Measured properties

| formula | unit cell volume, measured |
|---|---|
| BaCl2 (Pnma, Z = 4, diffraction) | 350.9 Å³, or 29.24 Å³ per atom |